Computed values

formula & symmetry & case & functional & result & measured \\
\hline
Cl$_{7}$Cs$_{2}$Mn$_{2}$ & Cmmm, No. 65 & - & r2SCAN+U+rVV10 & energy above the ground-state hull 103 meV atom⁻¹; D(E$_{F}$) 0.07 per eV per atom; bare linear specific-heat coefficient γ$_{b}$ 1.9 mJ/(mol K²); ρ 3.13 g/cm^3 & - \\
tetragonal dichromium boride (Cr2B) & - & uniaxial strain ∥ [001]: +1% & PBEsol+DMFT & linear specific heat coefficient γ 7.722 mJ/(mol K²) & Cr2B (Fddd): Sommerfeld coefficient 11.1 mJ/(mol K²) (from 2 to 10 K, from the heat capacity, on a polycrystal) \\
Co$_{4}$PdPt & P2/m, No. 10 & - & PBEsol+DMFT & linear specific heat coefficient γ 116.40 mJ/(mol K²) & - \\
CrLa$_{2}$N$_{3}$ & C2/c, No. 15 & - & r2SCAN & energy above the ground-state hull 3 meV atom⁻¹; cohesive energy of the solid 5.59 eV atom⁻¹; D(E$_{F}$) 0.27 per eV per atom; bare linear specific-heat coefficient γ$_{b}$ 3.84 mJ/(mol K²); ρ 6.75 g/cm^3 & - \\
Ni-substituted Cu$_{3}$Sn (6 of 30 Cu sites) & - & - & r2SCAN & excess volume relative to the pure elements -10.9 %; formation enthalpy ΔH$_{f}$ -0.0371 eV/atom; E(compound) − E(competing phases) 0.055 eV/atom & - \\
AlPdRuSc & Pmmm, No. 47 & - & r2SCAN & energy above the ground-state hull 35 meV atom⁻¹; cohesive energy of the solid 5.37 eV atom⁻¹; D(E$_{F}$) 0.18 per eV per atom; bare linear specific-heat coefficient γ$_{b}$ 1.72 mJ/(mol K²); ρ 7.67 g/cm^3 & - \\
Pd$_{5}$Sc$_{4}$Sr & P4/mmm, No. 123 & - & r2SCAN & energy above the ground-state hull 10 meV atom⁻¹; cohesive energy of the solid 4.68 eV atom⁻¹; D(E$_{F}$) 0.54 per eV per atom; bare linear specific-heat coefficient γ$_{b}$ 12.6 mJ/(mol K²); ρ 6.91 g/cm^3 & - \\
CuLa$_{2}$O$_{5}$Sr & C2/m, No. 12 & - & PET-OMat, harmonic, at constant volume, on a structure that the potential relaxed and DFT didn't & constant-volume heat capacity C$_{V}$ at 298 K (MLIP, harmonic approximation) 195.3 J/(mol K) & - \\
F$_{6}$PdPt & R$\bar{3}$, No. 148 & - & r2SCAN & vibrational entropy S$_{vib}$ at T = 50 K 19.2 J/(mol K); vibrational entropy S$_{vib}$ at T = 100 K 58.4 J/(mol K); vibrational entropy S$_{vib}$ at T = 200 K 135.2 J/(mol K); vibrational entropy S$_{vib}$ at T = 298 K 195.2 J/(mol K); vibrational entropy S$_{vib}$ at T = 600 K 320.8 J/(mol K); vibrational entropy S$_{vib}$ at T = 1000 K 419.2 J/(mol K) & - \\
Ni$_{15}$PtZn$_{4}$ & P4/mmm, No. 123 & - & r2SCAN & energy above the ground-state hull 41 meV atom⁻¹; cohesive energy of the solid 4.17 eV atom⁻¹; D(E$_{F}$) 0.78 per eV per atom; bare linear specific-heat coefficient γ$_{b}$ 36.6 mJ/(mol K²); ρ 9.93 g/cm^3; spin-orbit-corrected formation energy per atom -0.101 eV atom⁻¹ & - \\
BFe$_{6}$N$_{2}$ & P$\bar{3}$1m, No. 162 & at a pressure of 15 GPa & PBEsol+DMFT & linear specific heat coefficient γ 79.722 mJ/(mol K²) & - \\
BaBrSb & P2$_{1}$/m, No. 11 & - & r2SCAN+rVV10 & energy above the ground-state hull 0.0 meV atom⁻¹; cohesive energy of the solid 3.93 eV atom⁻¹; D(E$_{F}$) 0.005 per eV per atom; bare linear specific-heat coefficient γ$_{b}$ 0.036 mJ/(mol K²); ρ 5.55 g/cm^3; spin-orbit-corrected formation energy per atom -1.762 eV atom⁻¹ & - \\